Computed values

formula  system  theory  calculated smallest direct gap [eV]  lab value
ε-InSe  -1% uniaxial strain along [0001]  HSE06+D3  1.131  unstrained InSe (P-6m2): band gap = 1.31 eV (4 K, near-band-edge photoluminescence peak)